When HfTaVSi6 (P2) is calculated with PBEsol+DMFT, the Sommerfeld coefficient is 6.075 mJ/(mol K²).

We ran PBEsol+DMFT on Ti2TaAl9 (Fmmm, no. 69) and found that its Sommerfeld coefficient is 10.72 mJ/(mol K²).

When Ba2MoO4 (I4/mmm, no. 139) is calculated with PBEsol+DMFT, the Sommerfeld coefficient is 13.958 mJ/(mol K²).

When Co2AgNi5 (P2, no. 3) (+1.5% biaxial strain in the (001) plane, other dimensions held) is calculated with PBEsol+DMFT, the Sommerfeld coefficient is 240.00 mJ/(mol K²).

When MgPt4PdSb (P4/mmm, no. 123) (+0.75% biaxial strain in the (001) plane) is calculated with PBEsol+DMFT, the Sommerfeld coefficient is 5.285 mJ/(mol K²).

When TiWVC3 (P3m1, no. 156) (+1% biaxial strain in the (10-10) plane) is calculated with PBEsol+DMFT, the Sommerfeld coefficient is 7.626 mJ/(mol K²).

When WV3C2N2 (P-6m2, no. 187) is calculated with PBEsol+DMFT, the Sommerfeld coefficient is 19.048 mJ/(mol K²).

We ran PBEsol+DMFT on copper diselenide (CuSe2) (Pnnm, no. 58) and found that its Sommerfeld coefficient is 3.267 mJ/(mol K²).

We ran PBEsol+DMFT on a (110)-oriented Ti5S4 surface (I4/m, no. 87) (13.2 Å film) and found that its Sommerfeld coefficient is 14.238 mJ/(mol K²).

We ran PBEsol+DMFT on full-Heusler ZrCo2Ga and found that its Sommerfeld coefficient is 24.120 mJ/(mol K²).

We ran PBEsol+DMFT on NiSiP2 (P3m1, no. 156) and found that its Sommerfeld coefficient is 3.960 mJ/(mol K²).

When niobium monosulfide (NbS) (P-6m2, no. 187) (+1% biaxial strain in the (10-10) plane) is calculated with PBEsol+DMFT, the Sommerfeld coefficient is 3.758 mJ/(mol K²).

We ran PBEsol+DMFT on Co2Pt4Ni3 (C2/m, no. 12) and found that its Sommerfeld coefficient is 128.70 mJ/(mol K²).

When MoZrSeTe3 (P3m1) (+2.25% shear strain between [11-20] and [0001]) is calculated with PBEsol+DMFT, the Sommerfeld coefficient is 2.514 mJ/(mol K²).

We ran PBEsol+DMFT on WVCSi (Pmm2, no. 25) and found that its Sommerfeld coefficient is 5.744 mJ/(mol K²).

When LaNiO3 (C2/c) is calculated with PBEsol+DMFT, the Sommerfeld coefficient is 9.505 mJ/(mol K²). Experimentally, LaNiO3 (R-3c) has a Sommerfeld coefficient of 11.7 mJ/(mol K²) (on a single crystal).